AgReO2F4 (P-421m); r2SCAN+rVV10; energy above the ground-state hull: 0.0 meV/atom; cohesive energy (E<sub>coh</sub>): 4.48 eV per atom; crystallographic density D<sub>x</sub>: 5.73 g/cm^3; E<sub>form</sub> (SOC): -1.912 eV per atom
C<sub>4</sub>H<sub>20</sub>Cl<sub>6</sub>Ir<sub>2</sub>O<sub>6</sub> (#2), biaxially strained by -0.8% in the (001) plane; r2SCAN+D3(BJ)-ATM; strain energy: 0.135 meV/atom; average in-plane stress (σ<sub>xx</sub> + σ<sub>yy</sub>)/2 (tensile > 0): -0.237 GPa
LaPtAlSi2 (I4mm); r²SCAN; dip position in the reflection spectrum: 410 nm; dip reflectance: 49 %
AlB2-type HoB<sub>2</sub>; r²SCAN; energy width ΔE of the hyperbolic window: 0.00 eV; average interband contribution to Im(ε) in the 800–2500 nm range: 1.3
PbTiO<sub>3</sub> (#12); r2SCAN+rVV10; energy above the ground-state hull: 127 meV/atom; cohesive energy (E<sub>coh</sub>): 5.79 eV per atom; crystallographic density D<sub>x</sub>: 6.57 g/cm^3; E<sub>form</sub> (SOC): -2.413 eV per atom [lab value: PbTiO3 (P4mm): density = 7.9 g/cm³ (single crystal), formation enthalpy = -2.4765 eV/atom (298 K)]
Ti<sub>2</sub>Ta<sub>2</sub>C<sub>3</sub> (#12); r²SCAN; elastic modulus c<sub>44</sub>: 149 GPa; elastic modulus c<sub>55</sub>: 136 GPa; elastic modulus c<sub>66</sub>: 127 GPa; elastic modulus c<sub>15</sub>: 41.2 GPa; elastic modulus c<sub>25</sub>: -5.8 GPa; elastic modulus c<sub>35</sub>: 45.3 GPa
ThAl<sub>3</sub> (#194); r²SCAN; lightness in the CIE L*a*b* color space: 85; a* (CIELAB colour): -1; CIE b*: 2; C*<sub>ab</sub>: 2
Tl2V8O21 (C2/m); r²SCAN; effective hole mass parallel to b: 1.6 mₑ; m* of holes at 5° from the normal to (100): 24 mₑ
C<sub>11</sub>H<sub>14</sub>N<sub>2</sub>O<sub>4</sub> (#4); r2SCAN+rVV10; m<sub>e</sub>* at 7° from a: 13 mₑ; electron effective mass along the b axis: 25 mₑ; electron mass 7° off the ab-plane normal: 28 mₑ
CuCo11O16 (P2/m); r2SCAN+U; average volume per atom: 9.5 Å³/atom
C<sub>8</sub>H<sub>10</sub>CoN<sub>4</sub>O<sub>6</sub>S<sub>2</sub> (#2); r2SCAN+rVV10; bulk/shear modulus ratio: 2.37; compressional wave velocity: 5.00 km/s; shear wave velocity: 2.59 km/s; mean acoustic wave velocity: 2.90 km/s; Debye temperature (Θ<sub>D</sub>): 405 K; minimum lattice contribution to the thermal conductivity: 1.2 W/m·K
ZnAt<sub>2</sub> (#137); r2SCAN shifted to the HSE06 gap + SOC; calculated onset–gap separation (E<sub>onset</sub> − E<sub>gap</sub>): 0.11 eV; absorption threshold for vertical transitions at α = 10 μm⁻¹: 2.63 eV; optical absorption coefficient for vertical transitions at a wavelength of 589 nm: 5.5 per μm; photovoltaic efficiency limit of a 0.5 μm film from direct optical transitions: 29.6 %
SiSe<sub>2</sub> (#9); optB88-vdW; average volume per atom: 27.5 Å³/atom [lab value: SiSe2 (Ibam): volume = 28.28 Å³/atom (diffraction)]
spinel ZnGa<sub>2</sub>O<sub>4</sub>; LDA; calculated band gap: 2.53 eV
CaFeCoSi2 (I-4m2, #119); r²SCAN; ħω_p: 2.30 eV; Fermi velocity v<sub>F</sub> (rms): 2.52 ×10⁵ m/s; ρ<sub>0λ</sub> product: 25.3 ×10⁻¹⁶ Ω m²; minimum plasma frequency: 1.98 eV; max. plasma freq.: 2.44 eV; product of resistivity and electron mean free path along the most favourable axis: 22.9 ×10⁻¹⁶ Ω m²
Ba2CuWO6 (I4/mmm), neutral F interstitial, 30-atom cell; r²SCAN; calculated widest gap in the density of states around E<sub>F</sub>: 0.819 eV; calculated energy gap between occupied and unoccupied states: 0.000 eV
Cu<sub>2</sub>Ag<sub>3</sub>Au<sub>3</sub> (#71); r²SCAN; closest Cu–Au contact distance: 2.65 Å; closest Cu–Ag contact distance: 2.69 Å; shortest Ag–Ag distance: 2.89 Å; closest Ag–Au contact distance: 2.90 Å
Cs2LiScI6 (P-3m1); r2SCAN+rVV10; m<sub>e</sub>* (DOS): 2.4 mₑ; effective density of states in the conduction band at 300 K: 9.2e+19 cm⁻³; splitting between the lowest and second-lowest conduction bands: 0.07 eV; effective mass (holes): 1.0 mₑ; valence band DOS mass: 0.99 mₑ; valence band effective density of states N<sub>v</sub> at 300 K: 2.5e+19 cm⁻³
Ga<sub>5</sub>Sn<sub>4</sub> (#139); r²SCAN; average QTAIM atomic volume of Ga: 19.9 Å^3; average QTAIM atomic volume of Sn: 25.4 Å^3
CrSn<sub>2</sub>V<sub>3</sub>(PO<sub>4</sub>)<sub>6</sub> (#1); r2SCAN+U; absolute difference between majority- and minority-spin VBM energies: 1.39 eV; absolute difference between majority- and minority-spin CBM energies: 0.98 eV
ZnWO<sub>4</sub> (#14); r²SCAN; average volume per atom: 11.1 Å³/atom [lab value: ZnWO4 (P2/c): volume = 11.07 Å³/atom (293 K, diffraction)]
amorphous Ge–Sb–Se–S (11 at.% Ge, 31 at.% Sb, 25 at.% Se and 33 at.% S); r2SCAN+rVV10 (remark: a learned potential made the glass); mass density ρ<sub>m</sub>: 4.35 g/cm^3
ZrMo<sub>3</sub>B<sub>2</sub>C<sub>2</sub> (#38); r²SCAN; interband ε<sub>2</sub> at 3 eV: 17; interband ε<sub>2</sub> at 5 eV: 13
KMn(CO3)F (P-6c2); r2SCAN+U; average on-site force constant of K: 44 N/m; average on-site force constant of Mn: 157 N/m; average on-site force constant of C: 902 N/m; average on-site force constant of O: 392 N/m; average on-site force constant of F: 68 N/m
La<sub>3</sub>In (#194); r²SCAN; unscreened free-electron (Drude) plasma energy: 2.85 eV; minimum unscreened ħω_p over polarizations: 2.19 eV; energy of the lowest plasmon mode: 10.43 eV; plasmonic FOM (−Re ε/Im ε) at 633 nm: 0.38; solar absorptance of an opaque sample: 37 %; light transmittance τ<sub>v</sub> of a 10 nm layer: 21 %
Ba<sub>2</sub>Ag<sub>2</sub>ZnO<sub>2</sub>Se<sub>2</sub> (#64); HSE; high-frequency relative permittivity: 5.81; index of refraction (n): 2.41; birefringence δ: 0.006; reflectivity below the band gap: 0.171; high-frequency polarizability α<sub>∞</sub>: 27.2 Å³ per formula unit
YAsO<sub>3</sub> (#160); r²SCAN; main component V<sub>zz</sub> of the EFG tensor at O: 9.03 ×10²¹ V/m²; η<sub>Q</sub>(O): 0.21; magnitude of the O quadrupole coupling constant: 5.59 MHz; maximum oxygen nuclear quadrupole resonance (NQR) frequency: 1.66 MHz
RbReO4 (I41/a); G0W0 with spin-orbit coupling; calculated band gap: 7.41 eV
marcasite-type FeSe<sub>2</sub> (#58); r²SCAN; electron Fröhlich coupling constant: 0.289; polaron binding energy for electrons: 12 meV; m*<sub>pol</sub> (electron): 1.9 mₑ; Fröhlich α (holes): 0.191; hole polaron binding energy: 7.6 meV; effective mass of the hole polaron: 0.75 mₑ
Bi<sub>2</sub>S<sub>3</sub>O<sub>12</sub> (#15), As at the Bi position, 1 of 4 replaced; r²SCAN; unit cell dimension a: 17.30 Å; lattice constant b: 6.778 Å; lattice parameter c: 8.465 Å; relative change in volume per atom: 0.303 %
Tl<sub>6</sub>TeO<sub>12</sub> (#148), conduction electrons; HSE06 + SOC; peak relaxation-time-normalized power factor at 300 K: 1.5 ×10¹⁰ W/(m K² s); peak relaxation-time-normalized power factor at 600 K: 4.2 ×10¹⁰ W/(m K² s); peak relaxation-time-normalized power factor at 900 K: 7.7 ×10¹⁰ W/(m K² s)
CuZn<sub>2</sub>AlS<sub>4</sub> (#121), H interstitial, at the chemical potential limit most favorable to the defect; r2SCAN with HSE06 band edges; defect formation energy of the +1 charge state for E<sub>F</sub> at the valence band edge: 0.57 eV; defect formation energy of the 0 charge state for E<sub>F</sub> at the valence band edge: 2.41 eV; defect formation energy of the -1 charge state for E<sub>F</sub> at the valence band edge: 3.91 eV